[DFT-PBEsol] TaMo3 (Cmmm) (remark: without LO-TO splitting): highest Γ-point phonon frequency = 259 cm-1
[DFT-HSE06] Li2Mo3Se4 (R-3): computed bandgap energy = 2.0 eV
[DFT-r2SCAN] CaAl2C2 (P-3m1): reciprocal of the direction-averaged inverse hole effective mass = 0.472 m_e
[DFT-PBEsol] HfWN2 (P-6m2): lowest zone-center optical phonon frequency (negative if imaginary) = 130.2 cm-1
[r2SCAN+rVV10] CaSn3 (Pm-3m), (111) facet: work function φ = 3.7 eV
[DFT-r2SCAN] Na2WO4 (Fddd): bulk modulus = 38 GPa
[G₀W₀@r2SCAN] BaNbO3F (Cmc21), start: r²SCAN: lowest direct QP gap from one-shot GW starting from r2SCAN = 5.95 eV, direct QP gap minus fundamental QP gap (G_0W_0 from r2SCAN) = 0.62 eV
[DFT-HSE06] Rb2TeI2Cl4 (P-1): computed bandgap energy = 2.5 eV
[PBE with independent particles and HSE06's gap] KLi2As (Fm-3m), gap: HSE06, wavelength: 589, thickness: 500: high-frequency dielectric constant ε∞ in the independent-particle approximation = 7.06
[DFT-PBEsol] MgSnP (P4/nmm): formation energy per atom = -0.3 eV atom⁻¹
[DFT-PBEsol] dhcp Au: computed bandgap energy = 0.0 eV; vs expt.: Au (Fm-3m): band gap 0 eV (a metal, no gap)
[DFT-r2SCAN] FeBe3 (P-4m2): largest atom-resolved magnetic moment = 2.39 μ_B, μ0M = 0.00 T, absolute DOS spin polarization at EF = 0.0 %, energy of the lowest non-ferromagnetic order relative to the ferromagnetic state = -15 meV per magnetic atom
[DFT-PBE] W5BP3 (P63/mcm): formation energy per atom = -0.1 eV atom⁻¹
[DFT-PBEsol] PbBeS2 (P3m1) (remark: doubtful): reciprocal of the direction-averaged inverse hole effective mass = 0.541 m_e
[DFT-PBE] antifluorite Li2Se (Fm-3m), -1% uniaxial strain along [111]: volume = 18 Å^3/atom; vs expt.: unstrained Li2Se (Fm-3m): volume 18.05 Å³/atom (diffraction)
[DFT-r2SCAN] AlRhO3 (P63/mmc): pressure coefficient of the highest zone-center phonon frequency = 5.59 cm⁻¹ per GPa, Grüneisen parameter γ of the highest Γ-point mode = 1.84, pressure slope dν/dP of the highest-wavenumber Raman band = 4.33 cm⁻¹ per GPa, minimum Grüneisen parameter of zone-center modes above 50 cm⁻¹ = 0.59, bulk modulus B under hydrostatic conditions = 244 GPa, frequency of the highest optical mode at q = 0 neglecting LO–TO splitting = 741 cm-1
[HSE06+D3(BJ)] GaAl3As4 (R3m): computed direct band gap = 2.107 eV; vs expt.: Ga0.25Al0.75As (alloy, F-43m): smallest direct gap 2.42 eV (300 K, Schottky barrier photoresponse)
[DFT-PBE] CdSe2O5 (C2/c): theoretical density = 4.41 g/cc, decomposition energy (negative if stable) = -11 meV atom⁻¹, cohesive energy (E_coh) = 3.59 eV atom⁻¹
[r2SCAN+rVV10] K3BiO4 (Pmn21): volume = 22 Å^3/atom; vs expt.: K3BiO4 (P-1): volume 18.71 Å³/atom (diffraction)
[r2SCAN+rVV10] SrMg5SbAs3 (P3m1): theoretical density = 3.83 g/cc, decomposition energy (negative if stable) = 33 meV atom⁻¹, cohesive energy (E_coh) = 3.18 eV atom⁻¹
[DFT-PBEsol] PbBiTe (P3m1), compare: mixture: band gap calculated with the PBEsol functional = 0.00 eV
[RPBE against the same mixture] Ba2InO2N (Cmc21), compare: mixture: energy above the competing-phase mixture (RPBE) = 105 meV atom⁻¹
[DFT-r2SCAN] Na2MnWO6 (Fm-3m): theoretical density = 5.92 g/cc, decomposition energy (negative if stable) = 62 meV atom⁻¹, cohesive energy (E_coh) = 5.22 eV atom⁻¹
[MACE-MPA-0+D3(BJ) (machine-learned potential)] Sn2GeSe6 (C2/m), 2D slab, number of layers: 1: cleavage energy Ecl = 0.4 J m⁻²